Calculated properties

Within G0W0+BSE, KLaCs2I6 in R3 (remark: doubtful) is found to have a binding energy Eb of the lowest-energy direct exciton of 1.642 eV, an EX (lowest bright state) of 4.346 eV and a refractive index at 589 nm including excitonic effects of 1.796.
Within HISS, ordered Mg0.5Cd0.5In2O4 in F-43m is found to have a computed bandgap energy of 3.9 eV.
Within MACE-MPA-0 (machine-learned potential), WNiCu2 in P4mm is found to have a volume of 13 Å³/atom.
LaCu2GaAl in I-4m2 was studied in r2SCAN meta-GGA, where its single-crystal elastic constant C11 equals 151 GPa, its single-crystal elastic constant C12 equals 42.2 GPa, its single-crystal elastic constant C13 equals 77.1 GPa, its single-crystal elastic constant C33 equals 124 GPa, its single-crystal elastic constant C44 equals 60.2 GPa and its single-crystal elastic constant C66 equals 24.5 GPa.
Within r2SCAN meta-GGA, CaAu2InAl in P4/nmm is found to have a ρλ product along the least favorable axis of 32.6 ×10⁻¹⁶ Ω m².
Sn2PbSi3C4Ge2 in P1 was studied in MS2 (remark: doubtful: it includes the strain energy of another functional's geometry), where its energy relative to the composition-weighted average of Sn3Si3C4Ge2 and Pb3Si3C4Ge2 in their Cm forms equals 33.34 meV/atom.
Within r2SCAN meta-GGA, Ba4Ga5 in P63/mmc is found to have a Fermi-level density of states of 0.49 per eV per atom.
VMnIrZn in F-43m was studied in r2SCAN meta-GGA, where its heat of formation equals -0.3 eV per atom.
AgAsSeS in Pm was studied in r2SCAN meta-GGA, where its single-crystal elastic constant C44 equals 12.4 GPa, its single-crystal elastic constant C55 equals 12.6 GPa, its single-crystal elastic constant C66 equals 22.5 GPa, its single-crystal elastic constant C15 equals 6.0 GPa, its single-crystal elastic constant C25 equals 2.2 GPa and its single-crystal elastic constant C35 equals 10.1 GPa.
KAgMgSeS in P-1 was studied in r2SCAN meta-GGA, where its wavenumber of the lowest-lying optical phonon at the Brillouin zone centre (negative if imaginary) equals 19.17 cm^-1, its average ε∞ equals 4.164 and its long-wavelength refractive index n∞ averaged over polarisation directions equals 2.041.
CsK2TaTe4 in I-42m was studied in r²SCAN+rVV10, where its magnitude of CQ(K) equals 3.27 MHz, its highest K NQR frequency equals 1.66 MHz, its Vzz at the Ta nucleus equals 0.078 ×10²¹ V/m², its Ta quadrupolar asymmetry parameter ηQ equals 0.00, its magnitude of CQ(Ta) equals 5.98 MHz and its highest Ta NQR frequency equals 1.28 MHz.
Within DFT (PBEsol), Ge2SnS2Se in Cm is found to have a cell parameter a of 6.762 angstrom, a unit-cell parameter b of 3.898 angstrom, a cell parameter along the c axis of 9.830 angstrom, a density ρ of 5.218 g cm⁻³, a nearest-neighbor distance averaged over all atoms of 2.657 angstrom and an average bond length from Se to its 3 closest atoms of 2.677 angstrom.
HfPdCuIn in F-43m (+4.5% biaxial strain in the (110) plane) was studied in r²SCAN+D3(BJ)-ATM+SOC, where its volume equals 17 Å³/atom.
the a-Hf0.8P0.2O2.1/1L-WSe2 insulator-semiconductor interface was studied in dielectric-dependent PBE0 (remark: a learned potential made the glass; this method failed its lab check), where its computed Eg (insulator) equals 6.956 eV.
Within r2SCAN meta-GGA, the As_{N}–C_{Ga} center in wurtzite GaN in P63mc (remark: As_N–C_Ga(+1) can rearrange into a lower defect; As_N–C_Ga can rearrange into a lower defect) is found to have a metastable charge-state transition level (2+/1+) referenced to the VBM of -0.32 eV.
Measurements on LiCl (Fm-3m) find a formation enthalpy of -408.3 kJ/mol, or -2.116 eV per atom (at 298 K). rock-salt LiCl was studied in B3LYP, where its heat of formation equals -2.0 eV per atom.
Within r2SCAN meta-GGA, the BaMg5Pt2(010) surface in Immm (8.2 Å film) is found to have a surface energy per unit area of 0.8 J m-2.
Within r2SCAN meta-GGA, CaAgAlF6 in P-31c is found to have a mean Ag Bader volume of 20.6 Å³, a mean Ca Bader volume of 12.4 Å³, a mean Al Bader volume of 3.0 Å³ and a mean F Bader volume of 14.8 Å³.
BiZnPTe in R-3m (-0.5% biaxial strain in the (0001) plane) was studied in PET-OMat-S+D3(BJ) (machine-learned potential), where its E_strain equals 0.415 meV/atom and its average in-plane normal stress (+ tensile, − compressive) equals -0.530 GPa.
Within TPSS, B3N2Sb in R32 is found to have a computed bandgap energy of 0.4 eV.
Ca8Ag2Sn in C2/m was studied in r2SCAN meta-GGA, where its colour parameter L* equals 80, its a* equals 3, its CIELAB yellow-blue coordinate b* equals 4 and its C* equals 5.
Within r2SCAN meta-GGA, Ti2MnIr2AuGa2 in Pmm2 is found to have a number of 5d electrons per gold atom in filled states of 9.5, an Au 5d-band center vs. EF (occupied states) of -5.95 eV, a number of 4s electrons per gallium atom in filled states of 1.2, a Ga 4s-band center vs. EF (occupied states) of -7.72 eV, a number of 4p electrons per gallium atom in filled states of 2.6 and a Ga 4p-band center vs. EF (occupied states) of -4.00 eV.
Within r²SCAN+rVV10, amorphous 32.4ZnO-31.3SnO2-24.6ZrO2-11.7Al2O3 (mol%) (remark: a learned potential made the glass; this method failed its lab check; its conductivities tend to be low) is found to have an Allen-Feldman thermal conductivity at 300 K of 0.868 W m-1 K-1 and a coefficient of thermal diffusivity at 300 K of 0.345 mm²/s.
Pb2VO2F5 in P-1 was studied in r2SCAN meta-GGA, where its bulk elastic modulus equals 56 GPa.